PBE+D3 gives BaSm2ZnO5 (Pnma, no. 62) an a-axis lattice constant of 12.558 Å, a lattice parameter b of 5.809 Å and a unit-cell edge length c of 7.211 Å. Measurements on it find a = 12.575, b = 5.804, c = 7.198 Å (diffraction, on the paper's own axes).
r2SCAN meta-GGA predicts that Ba3Sr6Ca2 (C2/m) has a volume dependence of the magnetic moment, ∂ln m/∂ln V of 0.04 and a modulus of hydrostatic compression of 10.6 GPa.
PET-OMat-S (machine-learned potential) predicts that Zr6Al2P (P-62m, no. 189) has an incompressibility of 109 GPa.
PET-MAD-S 1.6 (machine-learned potential) gives TlScCl2F4 (C2/m, no. 12) a lowest q = 0 optical phonon frequency ν_opt (minus sign if imaginary) of 64.01 cm^-1.
r2SCAN meta-GGA predicts that AlMoO4 (Cmmm, no. 65) has a mean combined spin moment of each Mo atom and the polarization it induces of 0.64 μB.
HSE06 hybrid DFT gives Li2RuBr6 (R-3, no. 148) a magnetic moment of 0.22 μ_B/atom.
HSE06 hybrid DFT gives the (110) surface of AgBS2 (I-42d) (ending in S over AgB, from the bulk band edges) a surface ionization energy of 6.14 eV.
MACE-MPA-0 (machine-learned potential) gives Sr2Ru4Si2AsP (Amm2) (-2% uniaxial strain along [010]) a lowest q = 0 optical phonon frequency ν_opt (minus sign if imaginary) of 94.14 cm^-1.